DFT-PBEsol run on PtHg2 (space group P4/mmm, no. 123) finished: calculated band gap = 0.00 eV
DFT-r2SCAN run on CuNbO3 (space group R3c, no. 161) finished: calculated band gap = 0.78 eV [experimental value: CuNbO3 (C2/m): band gap = 1.89 eV (powder, diffuse reflectance)]
DFT-r2SCAN run on AlWCN (space group P3m1, no. 156) finished: calculated band gap = 0.00 eV
DFT-r2SCAN run on Ta3AlC (space group Pm-3m) finished: calculated band gap = 0.00 eV
GW (G0W0 from r2SCAN) run on CaLa3ON3 (space group I-43m, no. 217) finished: calculated band gap = 1.32 eV
DFT-r2SCAN run on SrZrNi4P4 (space group C2/m, no. 12), -0.5% biaxial strain in the (100) plane finished: calculated band gap = 0.00 eV
DFT-r2SCAN run on ScNi4B2 (space group Cmmm, no. 65) finished: calculated band gap = 0.00 eV
DFT-PBEsol run on TiNiGeSi (space group Pmn21, no. 31), (100) slab, 3.8 Å film finished: calculated band gap = 0.00 eV
r2SCAN+U run on Ba2La2NiTe2O12 (space group R-3, no. 148) finished: calculated band gap = 3.67 eV
an optimally tuned hybrid run on KLiO (space group Cmce) finished: calculated band gap = 5.43 eV
DFT-HSE06 run on Li2ZnMo2N4 (space group P31m) finished: calculated band gap = 0.71 eV
GW (G0W0 from PBE) run on LiZnP (space group F-43m), -0.75% uniaxial strain along [111] finished: calculated band gap = 1.76 eV [experimental value: unstrained LiZnP (F-43m): band gap = 2.04 eV (optical measurement at room temperature)]